Mg3Y3RhCuZn (space group P-62c) by optB88-vdW → calculated band gap 0.00 eV
trigonal Cd1 S1 Sn1 (space group P3m1, #156), -1.2% equibiaxial strain in (0001) by r²SCAN → calculated band gap 0.00 eV
tetragonal Ca1 Cu1 Mg14 O16 (space group P4/mmm, #123) by HSE → calculated band gap 2.44 eV
trigonal C5 Ta6 Te1 (space group P-3m1, #164) by r²SCAN → calculated band gap 0.00 eV
tetragonal O6 Ti1 Tl1 V1 (space group P42nm, #102) by HSE → calculated band gap 1.92 eV
orthorhombic La1 N4 Zr2 (space group Pnma, #62) by r²SCAN → calculated band gap 0.00 eV
tetragonal Cu2 Li1 Y3 (space group P4/mmm, #123) by HSE12 → calculated band gap 0.00 eV
cubic Ca3 La1 Sb3 (space group P213, #198) by HSE → calculated band gap 1.22 eV
rhombohedral Au1 Ba2 N1 (space group R-3m, #166) by CAM-B3LYP → calculated band gap 3.83 eV
IrAgCu2Al4 (space group P3m1) by SOGGA → calculated band gap 0.00 eV
trigonal S6 Ti1 Zr2 (space group P-31m, #162), P-31m atomic arrangement with 67% mixed pairs by HSE → calculated band gap 1.30 eV
cubic O7 Sn2 Tm2 (space group Fd-3m, #227) by HSE (remark: 4f levels left out) → calculated band gap 4.50 eV
rhombohedral ordered Mg0.4Cd0.4Zn0.2S (space group R3m, #160) by HSE → calculated band gap 1.98 eV
Y6SnSe3S2 (space group C2/m) by HSE → calculated band gap 0.00 eV
monoclinic Bi1 O4 P1 (space group P21/m, #11) by HSE → calculated band gap 5.29 eV; vs measured: optical gap = 4.2 eV (from a Tauc plot for an indirect gap, at an unstated temperature, by diffuse reflectance, on a powder)
tetragonal Al1 Ba1 Mg1 Sn2 (space group I-4m2, #119), under +2.25% shear between [001] and [100] by LDA (VWN) → calculated band gap 0.00 eV